Calculated properties

| formula | symmetry | case | theory | computed smallest valence-to-conduction band gap at the same k-point [eV] | expt. |
|---|---|---|---|---|---|
| NaZnAs | F-43m | - | HSE06+D3(BJ) | 0.703 | - |
| Al2PSb | R3m, no. 160 | - | GW (G0W0@PBE) | 1.141 | - |
| rock-salt MgS | - | at 10 GPa | GW (G0W0@PBE) | 6.219 | - |
| potassium magnesium hydride K2MgH4 | I4/mmm, no. 139 | ε_biax = +1.2% in the (001) plane | PBE0@PBE | 5.678 | - |
| 1T-SnSe2 | P-3m1, no. 164 | - | PBE0@PBE | 2.120 | smallest direct gap = 1.62 eV (CdI2 type (C6), direct transition, optical absorption) |
| A-type Sc2O3 | - | - | GGA-PBE | 3.933 | Sc2O3 (cubic, Ia-3): band gap = 6.0 eV |
| sodium chloride NaCl | - | ε_biax = -0.75% in the (001) plane | optB88-vdW | 5.233 | unstrained NaCl (Fm-3m): band gap = 8.6 eV (298 K) |
| rock-salt BN | - | - | GW (G0W0@PBE) | 6.787 | BN (hexagonal (h-BN), P63/mmc): smallest direct gap = 6.4 eV (film, 300 K, photocurrent spectroscopy) |
| aluminum antimonide AlSb | - | at 6 GPa | GW (G0W0@PBE) | 3.092 | AlSb (F-43m) at ambient pressure: smallest direct gap = 2.2 eV (Gamma-point gap) |
| Cs2AgBiCl6 double perovskite | Fm-3m, no. 225 | - | PBE0@PBE | 4.597 | - |
| Ga2AlN3 | I-4m2 | on the lattice of In2AlN3 | HSE06@PBE | 2.078 | Ga2AlN3 (alloy, P63mc): band gap = 4.09 eV (film, photoluminescence peak) |
| potassium mercury phosphide K4HgP2 | R-3m, no. 166 | - | GGA-PBE | 1.029 | - |
| Ga2AlAs2Sb | I-4m2, no. 119 | (100) face, film 8.4 angstroms in thickness | GGA-PBEsol | 0.753 | - |
| antifluorite Li2Se | Fm-3m | +1.5% biaxial strain in the (001) plane | PBE+SOC | 3.352 | - |
| In2GaAlO6 | P-6m2 | at 2 GPa | r2SCAN meta-GGA | 2.906 | - |
| magnesium zinc selenide MgZnSe2 | P3m1, no. 156 | - | GGA-PBEsol | 1.567 | - |